Calculated properties

orthorhombic SiS2, absolute temperature 300 K
functional: r²SCAN+rVV10
median speed (heat carriers along the worst direction): 1.4 km/s
median lifetime (heat carriers along the worst direction): 4.9 ps

tungsten cobalt silicide WCoSi (Pnma)
functional: DFT-r2SCAN
nearest neighbours (Co–Si): 2.24 Å
nearest neighbours (W–Si): 2.53 Å

Fe3Pt (Cmcm)
functional: r²SCAN + spin-orbit coupling
magnetic anisotropy constant: 0.69 MJ/m³
magnetic anisotropy energy: 0.075 meV per magnetic atom
magnetic anisotropy field: 0.85 T
magnetic hardness parameter: 0.45
bound on the energy product: 814 kJ/m³
spin magnetisation: 2.06 T
measured: Fe3Pt (Cu3Au (L1_2) type, ordered, Pm-3m): saturation moment per atom 2.2 μB (extrapolated to 0 K, magnetization)

Al3P2As (P63mc)
functional: DFT-PBEsol
volume: 21.2 Å³/atom

Hf-Pd-Pt compound HfPd2Pt (I4/mmm)
functional: DFT-r2SCAN
field gradient's asymmetry (Hf): 0.00
field gradient Vzz (Pd): 5.76 ×10²¹ V/m²
field gradient's asymmetry (Pd): 0.00

NiPt6Sb (Fmmm)
functional: DFT-r2SCAN
magnetisation: 0.12 T
spin polarisation at Fermi level: -42 %

NaSr2BiO (P4/mmm)
functional: r²SCAN+rVV10
quadrupole coupling size (Sr): 77.0 MHz
highest NQR line (Sr): 12.8 MHz
field gradient Vzz (Bi): -4.69 ×10²¹ V/m²
field gradient's asymmetry (Bi): 0.00
quadrupole coupling size (Bi): 47.9 MHz
highest NQR line (Bi): 7.98 MHz

gadolinium osmium chloride Gd4OsCl4 (C2/c)
functional: r²SCAN+rVV10 shifted to the HSE06 gap
refractive index at 589 nm (at 13° from a): 3.14
refractive index at 589 nm (along b): 3.30
refractive index at 589 nm (at 12° from c): 3.96

niobium ruthenium germanide Nb2Ru3Ge2 (R3m), n-type carriers
functional: HSE06 + spin-orbit coupling
Seebeck coefficient at 300 K (doping 1e+18 per cm³): -446 μV/K
Seebeck coefficient at 300 K (doping 1e+19 per cm³): -252 μV/K
Seebeck coefficient at 300 K (doping 1e+20 per cm³): -88 μV/K
Seebeck coefficient at 300 K (doping 1e+21 per cm³): -23 μV/K

copper chromium sulfide Cu2CrS4 (P-42m), -2% biaxial strain parallel to (001)
functional: r²SCAN+rVV10
energy relative to the unstrained cell: 6.873 meV/atom
mean in-plane stress, positive in tension: -2.862 GPa

ordered Zr0.5Ti0.5Ni3 (Cmmm)
functional: EAM (force field)
transverse speed of sound in a polycrystal: 2.402 km/s
elastic Debye temperature: 346.8 K

Sc4Nb2Si3C3 (C2/c)
functional: DFT-r2SCAN
states at the Fermi level: 0.39 per eV per atom

TcC4H6S4 (C2/m)
functional: r²SCAN+rVV10
volume: 12.9 Å³/atom
measured: volume 14.07 Å³/atom (293 K, diffraction)

CdZnSSe (Pmm2), B substituting for Zn (site 2 of 3), 1 in 6
functional: DFT-HSE06
calculated gap between filled and empty levels: 0.000 eV

CaPb3F8 (Pm-3m)
functional: HSE12
remark: doubtful: it includes the strain energy of another functional's geometry
energy of mixing from CaF2 and PbF2 in the Fm-3m structure: 14.09 meV/atom

potassium plutonium tungsten oxide K2PuW3O12 (R-3m)
functional: r²SCAN+U
energy above hull: 80 meV/atom
density: 6.05 g/cm³